Calculated properties

According to the RPA on formation and cohesion (on PBEsol's orbitals), perovskite O₃SnSr in Pnma has a cohesive energy by the RPA of 4.83 eV per atom.

At the r²SCAN+rVV10 level, Cd₅Cl₂Te₄ in R3m shows a density of 5.16 g/cm³, an energy above competing phases of 58 meV/atom and a cohesive energy of 2.46 eV/atom.

At the PBEsol level, C₂Ge₂Si₃Sn in Cm (ε_[001] = -2%, uniaxial) shows a lattice constant a of 11.95 Å, a lattice constant b of 3.606 Å, a lattice constant c of 6.186 Å, a density of 4.698 g/cm³, a mean distance to the nearest neighbour of 2.063 Å and a shortest distance from C to its first shell of neighbours of 1.864 Å.

At the r2SCAN level, the Pd-Hg-Pb compound Pd₄HgPb₇ in P4̄3m shows a share of sunlight that a flat surface absorbs of 21 %, a plasmonic quality −ε1/ε2 at 633 nm of 1.83, a reflectance at 633 nm of 82 % and a transmittance of daylight through a film 10 nm thick of 33 %.

At the r2SCAN level, the Li-Pd compound Li₂Pd in P6/mmm shows a volume of 13.9 Å³/atom. In experiments on it, the volume is 14.02 Å³/atom (diffraction).

According to PBE, Cs4FeO4 in P42/n has a density of 4.40 g/cm³, an energy above competing phases of 17 meV/atom and a cohesive energy of 3.58 eV/atom.

According to r²SCAN+U+rVV10, the thallium molybdenum chloride TlMoCl₄ in Cmcm has a formation energy of -1.19 eV/atom.

At the r²SCAN+D3(BJ) level, the lithium tin phosphide LiSnP in P4/nmm (remark: doubtful: it includes the strain energy of another functional's geometry) shows a formation energy of -0.10 eV/atom.

According to r2SCAN, full-Heusler Pd₂SnY has a formation energy of -0.89 eV/atom.

At the r2SCAN level, HfZrC2 in R-3m shows a formation energy of -1.10 eV/atom.

At the SevenNet-l3i5 (machine-learned potential) level, wurtzite GeSi in P6₃mc ((0001) in-plane biaxial strain of +1.2%) shows a volume of 22.3 Å³/atom.

At the r2SCAN level, Hf₃NSi in Cmcm shows a magnetic moment of 0.00 μB/atom.

According to PBE, the Ho-Au compound HoAu₃ in C2/m has a bulk modulus of 107 GPa.

At the r²SCAN+rVV10 level, HgIBr in Cmc21 shows a density of 6.29 g/cm³, an energy above competing phases of 6 meV/atom and a cohesive energy of 1.63 eV/atom.

At the PBEsol level, O₆Si₂Zr in C2 shows a static dielectric constant of 5.3.

At the r²SCAN+rVV10 level, the Ca-Tl-Pb compound CaTl₂Pb₂ in C2/m shows a magnetic moment of 0.00 μB/atom.

At the r2SCAN level, the strontium lanthanum gallium oxide Sr₂LaGaO₅ in Fmmm shows a density of 5.84 g/cm³, an energy above competing phases of 4 meV/atom and a cohesive energy of 5.71 eV/atom.

According to r2SCAN, the thorium nickel boride ThNi₂B₆ in Immm has a magnetic moment of 0.00 μB/atom.

According to r2SCAN, the lithium gallium oxide LiGaO₂ in I4̄2d has a magnetic moment of 0.00 μB/atom.

According to PBEsol, harmonic, AcNaPo₂ in R3̄m (element: Na) has a root-mean-square displacement of Na along one axis at 298 K by PBEsol of 0.182 Å.

According to HSE06, F₆GeSr in R3̄ has a calculated band gap of 8.73 eV.

According to r²SCAN+rVV10, K2AcClF4 in P4/mmm has a density of 4.25 g/cm³, an energy above competing phases of 28 meV/atom and a cohesive energy of 4.93 eV/atom.

At the PBEsol level, La₂SSe₂ in P3̄m1 (remark: doubtful: it relaxed to a cell whose proportions differ from the given one's by over 8%; without LO-TO splitting) shows a highest zone-center phonon of 183 cm-1.

According to r2SCAN, CsCl-type TeTh has a volume of 28.8 Å³/atom. Measurements on it find a volume of 28.27 Å³/atom (diffraction).